Within HSE06, Sr2MgPd3As4 (P-4m2) is found to have a calculated E_g of 0.0 eV.

Co₆RhPt (P4/mmm) was studied in r2SCAN, where its Rh magnetic moment equals 0.83 Bohr magnetons and its Pt magnetic moment equals 0.38 Bohr magnetons.

MgBeGe₂Sb₄ (I4̄) was studied in MACE-MPA-0 (machine-learned potential), where its enthalpy of formation equals 0.0 eV/atom.

Dy₂O₂(SO₄) (C2/c) was studied in r2SCAN, where its mean Bader basin volume V_Bader of Dy equals 13.4 Å³, its mean Bader basin volume V_Bader of S equals 3.2 Å³ and its mean Bader basin volume V_Bader of O equals 12.5 Å³.

Mg3ZnSe4 (Amm2) (+2% biaxial strain in the (010) plane, other dimensions held) was studied in PBEsol, where its ε_s equals 8.

LaPtSbO₆ (P312) (+1.6% biaxial strain in (0001), no Poisson relaxation) was studied in PBEsol, where its wavenumber of the lowest-lying optical phonon at the Brillouin zone centre (negative if imaginary) equals 112.0 1/cm, its relative permittivity ε_r (electronic contribution, averaged over directions) equals 5.072, its orientationally averaged refractive index in the long-wavelength limit equals 2.252 and its extraordinary minus ordinary refractive index equals -0.271.

Within r2SCAN, LiLaGe (P63mc) is found to have a rigidity modulus of 39 GPa and a tensile modulus of 95 GPa.

Within r2SCAN+rVV10, ZrTaSnSe₆ (Cm) is found to have a bulk modulus B of 34 GPa.

Within r2SCAN+rVV10, AgCuSbO₄ (P2/c) is found to have a magnetic moment of 0.0 Bohr magnetons per atom.

PrPd₂Al (Pnma) was studied in r2SCAN, where its bulk modulus B equals 101 GPa.

Interstitial Cu in amorphous La2Hf2O7 was studied in HSE06 (remark: this method failed its lab check; a learned potential made the glass), where its CTL standard deviation across sites, (+3/+2), relative to E_VBM equals 0.45 eV, its CTL standard deviation across sites, (+2/+1), relative to E_VBM equals 0.26 eV, its CTL standard deviation across sites, (+1/0), relative to E_VBM equals 0.37 eV, its CTL standard deviation across sites, (0/-1), relative to E_VBM equals 0.25 eV and its CTL standard deviation across sites, (+1/-1), relative to E_VBM equals 0.29 eV.

Within SevenNet-0 (machine-learned potential), hexagonal close-packed Al (uniaxially strained by -1.6% along [0001]) is found to have a volume per atom of 16 Å³ per atom. In experiments on unstrained Al (Fm-3m), the volume is 16.60 Å³/atom (diffraction).

Within r2SCAN, Mg4IrAg3 (P4/mmm) is found to have a bulk modulus B of 85 GPa.

CuSnAs2 (Pmn21) was studied in r2SCAN, where its ε_2^inter(3 eV) equals 10 and its ε_2^inter(5 eV) equals 10.

24R-SiC was studied in r2SCAN, where its volume per atom equals 10 Å³ per atom. When it is measured, the volume is 10.37 Å³/atom (24-layer polytype, diffraction).

Within r2SCAN, Ag2SnGeS4 (Pmn21) (at 300 K) is found to have a frequency at which the normalised accumulated lattice thermal conductivity for 100 nm crystallites reaches 50% of 25 1/cm and a frequency at which the normalised accumulated lattice thermal conductivity for 100 nm crystallites reaches 90% of 127 1/cm.

ordered LiI₀.₇₅Br₀.₂₅ (Pmn2₁) was studied in r2SCAN+rVV10, where its number of electrons in occupied 5p states per I atom equals 5.7, its occupied I 5p band center relative to the valence band maximum equals -0.86 eV, its number of electrons in occupied 4p states per Br atom equals 5.7 and its occupied Br 4p band center relative to the valence band maximum equals -1.83 eV.

Within r2SCAN, Ra₃Np₂N₆ (I4/mmm) is found to have a number of electrons in occupied 6d states per Np atom of 2.3, a DOS-weighted average of E − E_F over occupied Np 6d states of -3.31 eV, a number of electrons in occupied 5f states per Np atom of 3.9, a DOS-weighted average of E − E_F over occupied Np 5f states of -1.20 eV, a number of electrons in occupied 2p states per N atom of 3.9 and a DOS-weighted average of E − E_F over occupied N 2p states of -1.85 eV.

The (101) face of Li₂CuO₂ (Immm) was studied in r2SCAN, where its surface formation energy equals 1.1 J m⁻².

Within r2SCAN+rVV10, amorphous HfAlON (19.2 at.% Hf, 18.5 at.% Al, 54.9 at.% O and 7.5 at.% N) (remark: a learned potential made the glass) is found to have a harmonic heat capacity at 100 K of 0.130 kJ/(kg K), a harmonic heat capacity at 150 K of 0.205 kJ/(kg K), a harmonic heat capacity at 200 K of 0.269 kJ/(kg K), a harmonic heat capacity at 250 K of 0.319 kJ/(kg K), a harmonic heat capacity at 300 K of 0.358 kJ/(kg K) and a harmonic heat capacity at 400 K of 0.409 kJ/(kg K).

Within r2SCAN, ZrCo₄Ge₂ (P4₂/mnm) is found to have a stiffness matrix element C11 of 216 GPa, a stiffness matrix element C12 of 181 GPa, a stiffness matrix element C13 of 122 GPa, a stiffness matrix element C33 of 266 GPa, a stiffness matrix element C44 of 91.7 GPa and a stiffness matrix element C66 of 84.2 GPa.

Within r2SCAN, LuTa₃O₉ (Pnma) (600 K) is found to have a frequency at which the normalised accumulated lattice thermal conductivity for 100 nm crystallites reaches 50% of 68 1/cm and a frequency at which the normalised accumulated lattice thermal conductivity for 100 nm crystallites reaches 90% of 337 1/cm.

Within r2SCAN, Ni₂Cu₃Zn₃ (P6̄2m) is found to have a Cu quadrupolar coupling constant C_Q (absolute value) of 8.51 MHz, a highest-frequency Cu NQR line of 4.48 MHz, a principal component of the electric field gradient at the zinc site of -3.29 ×10²¹ V/m², a η_Q(Zn) of 0.99, a Zn quadrupolar coupling constant C_Q (absolute value) of 9.71 MHz and a highest-frequency Zn NQR line of 2.57 MHz.

Within r2SCAN, NiSbS (P213) is found to have an ε_2^inter(0.5 eV) of 80, an ε_2^inter(0.75 eV) of 24, an ε_2^inter(1 eV) of 17, an ε_2^inter(1.25 eV) of 27, an ε_2^inter(1.5 eV) of 21 and an ε_2^inter(2 eV) of 16.